Computed values

compound	symmetry	method	band gap energy Eg at T = 300 K (r2SCAN) [eV]	lab value
orthorhombic SrSi6N8	No. 44	r²SCAN	3.10	band gap 3.6 eV (powder, diffuse reflectance edge)